Formula; Space group; Theory; Remark; Result; expt.
TbCoO3; Pnma; hybrid DFT (HSE06); 4f levels left out; theoretical E_g^dir 3.14 eV; -
spinel ZnCo2O4; -; rVV10; -; theoretical E_g^dir 0.79 eV; ZnCo2O4 (Fd-3m): optical gap 2.26 eV (film, optical transmission)
monoclinic Ag2ZrTe3; C2/m, monoclinic; hybrid DFT (HSE06); -; theoretical E_g^dir 1.15 eV; -
SrTmIO6; P-31c; DFT (r2SCAN); 4f levels left out; "theoretical E_g^dir 3.49 eV; theoretical band gap in the presence of spin-orbit coupling 3.36 eV; theoretical direct band gap with SOC 3.48 eV"; -
monoclinic KNa3Cu2As2; Pm, monoclinic; hybrid DFT (HSE06); -; "theoretical E_g^dir 1.72 eV; theoretical band gap in the presence of spin-orbit coupling 1.20 eV"; -
monoclinic Rb2CdThO4; P2/m, monoclinic; hybrid DFT (HSE06); -; "theoretical E_g^dir 3.93 eV; theoretical band gap in the presence of spin-orbit coupling 3.47 eV; theoretical direct band gap with SOC 3.92 eV"; -
triclinic NiNb2O6; P1, triclinic; hybrid DFT (HSE06); -; theoretical E_g^dir 3.43 eV; NiNb2O6 (columbite-type orthorhombic, Pbcn): band gap 2.2 eV
Rb2LaPmSe4; P2/m; hybrid DFT (HSE06); 4f levels left out; theoretical E_g^dir 2.82 eV; -
rhombohedral CrW2Se2S4; R3m, rhombohedral; hybrid DFT (HSE06); -; "theoretical E_g^dir 0.78 eV; theoretical band gap in the presence of spin-orbit coupling 0.06 eV"; -
monoclinic BaMgF6; C2/m, monoclinic; hybrid DFT (HSE06); -; theoretical E_g^dir 3.11 eV; -
orthorhombic Cs2CrBrCl5; Fmm2, orthorhombic; hybrid DFT (HSE06); -; theoretical E_g^dir 0.28 eV; -
rhombohedral Ca3PuO6; R-3, rhombohedral; hybrid DFT (HSE06); -; theoretical E_g^dir 2.85 eV; -
Sr2MnSn2O8; C2/m; r²SCAN+U; -; "theoretical E_g^dir 3.00 eV; theoretical band gap in the presence of spin-orbit coupling 2.91 eV"; -
LiIn5Se4S4; F-43m; r²SCANh; -; "theoretical E_g^dir 1.08 eV; density ρ 5.10 g/cm³; energy relative to competing phases 33 meV/atom"; -
monoclinic Rb3BP2; C2/c, monoclinic; hybrid DFT (HSE06); -; "theoretical E_g^dir 2.58 eV; theoretical band gap in the presence of spin-orbit coupling 2.42 eV"; -
tetragonal BeZnPo2; I-42d, tetragonal; HSE06+D3; -; "theoretical E_g^dir 1.65 eV; theoretical band gap in the presence of spin-orbit coupling 0.79 eV; density ρ 7.65 g/cm³; energy relative to competing phases 6 meV/atom"; -